Calculated properties

Task: estimate the hybrid DFT (HSE06) result for LiCuO2 in C2/m.
Answer: computed direct band gap 2.754 eV

Q: What does hybrid DFT (HSE06) give for ScGaAl$_2$N$_4$ in P4mm (-3% [100] uniaxial strain, lateral dimensions fixed)?
A: The computed direct band gap is 1.716 eV.

Q: What does DFT (PBE) give for hafnium titanate in Cm (+3% (010) biaxial strain, out-of-plane dimension fixed)?
A: The computed direct band gap is 3.069 eV.

Task: estimate the PBE0@PBE result for NaNbS$_2$ in P6$_3$/mmc (under uniaxial strain of -0.5% in the [0001] direction).
Answer: computed direct band gap 2.607 eV

Task: estimate the PBE+D2 result for MoSnSi in P3$_2$12 ((0001) plane strained biaxially by -1%).
Answer: computed direct band gap 0.450 eV

Q: What does HSE06@PBE give for GaBP$_2$ in P3m1 (+3.6% (0001) biaxial strain, out-of-plane dimension fixed)?
A: The computed direct band gap is 1.472 eV.

Task: estimate the DFT (PBEsol) result for Mg3ZnO4 in Cmmm (-1.2% biaxial strain in the (001) plane).
Answer: computed direct band gap 3.446 eV

Task: estimate the GW (G0W0 from PBE) result for antifluorite dilithium telluride (at p = 1.5 GPa).
Answer: computed direct band gap 4.809 eV

Q: What does DFT (PBEsol) give for RbH in Fm-3m (on the lattice of CsH)?
A: The computed direct band gap is 2.769 eV.
Experimentally, unstrained RbH (Fm-3m) has a band gap of 4.91 eV (powder, optical transmission).

Task: estimate the DFT (r2SCAN) result for 2H-carborundum.
Answer: computed direct band gap 4.493 eV
When SiC (cubic, F-43m) is measured, the smallest direct gap is 6.0 eV (300 K).

Task: estimate the HSE06@PBE result for AlBAs$_2$ in R3m.
Answer: computed direct band gap 1.323 eV

Task: estimate the HSE06@PBE result for BeZnS$_2$ in P3m1 ((0001) plane strained biaxially by -1.5%).
Answer: computed direct band gap 4.423 eV

Task: estimate the PBE0@PBE result for α-germanium(II) telluride in R3m.
Answer: computed direct band gap 1.189 eV

Q: What does HSE06@PBE give for a two-dimensional crystal of SiSSe (bilayer, 180° twist, Se on top of Si)?
A: The computed direct band gap is 1.909 eV.

Q: What does DFT (LDA) give for a sheet of HfSSe in P3m1 (1 layer)?
A: The computed direct band gap is 1.695 eV.

Q: What does DFT (PBEsol) give for InBN$_2$ in P$\bar{4}$m2?
A: The computed direct band gap is 0.778 eV.

Task: estimate the HSE03 result for the (100) surface of HfO2 in Pca21 (10.5 Å film) (remark: doubtful: the cells may differ in a second way, such as a distortion that only some of them made, so their differences needn't come from the stated change).
Answer: computed direct band gap 5.338 eV
When bulk HfO2 (monoclinic, P21/c) is measured, the smallest direct gap is 5.61 eV (powder, 300 K, diffuse reflectance).

Q: What does PBEsol0 give for ScZnInO$_4$ in R3m ((0001) plane strained biaxially by +1.5%)?
A: The computed direct band gap is 3.977 eV.

Q: What does HSE03 give for anatase TiO2 in I41/amd?
A: The computed direct band gap is 3.619 eV.
Experiment gives TiO2 (I41/amd) a smallest direct gap of 3.5 eV (anatase).

Task: estimate the DFT (r2SCAN) result for Sr$_2$HfSnO$_6$ in Fm$\bar{3}$m (at p = 4 GPa).
Answer: computed direct band gap 5.101 eV

Task: estimate the DFT (PBEsol) result for GeSi$_5$ in P3m1 (at p = 3 GPa).
Answer: computed direct band gap 1.216 eV

Q: What does PBE+D3(BJ) give for a sheet of SnPt2Se6 in C2/m (2 layers)?
A: The computed direct band gap is 0.768 eV.

Task: estimate the WC result for Na2Te in Fm-3m.
Answer: computed direct band gap 2.097 eV

Q: What does GW (G0W0 from PBE) give for boron nitride in F$\bar{4}$3m ((110) plane strained biaxially by -1%)?
A: The computed direct band gap is 10.97 eV.
In the lab, BN (hexagonal (h-BN), P63/mmc) shows a smallest direct gap of 6.45 eV (film, doped, 300 K, photocurrent excitation spectroscopy).